Calculated properties

Sc2NiIrIn4 (space group Amm2)
functional: DFT (r2SCAN)
11 component of the elastic stiffness tensor in Voigt notation: 121 GPa
12 component of the elastic stiffness tensor in Voigt notation: 106 GPa
13 component of the elastic stiffness tensor in Voigt notation: 81.4 GPa
22 component of the elastic stiffness tensor in Voigt notation: 132 GPa
23 component of the elastic stiffness tensor in Voigt notation: 83.6 GPa
33 component of the elastic stiffness tensor in Voigt notation: 147 GPa

black P (space group Cmce)
functional: r2SCAN+rVV10
ZPE-induced relative change in equilibrium volume: 0.35 % of volume
V(300 K): 19.88 Å3/atom
mass density at 300 K: 2.59 g/cc
static bulk modulus: 25 GPa
bulk modulus at 0 K: 24 GPa
bulk modulus at 300 K: 24 GPa
measured: volume = 19.03 Å³/atom (293 K, diffraction), density = 2.69 g/cm³ (orthorhombic black), bulk modulus = 30.4 GPa (black, 298 K, isothermal)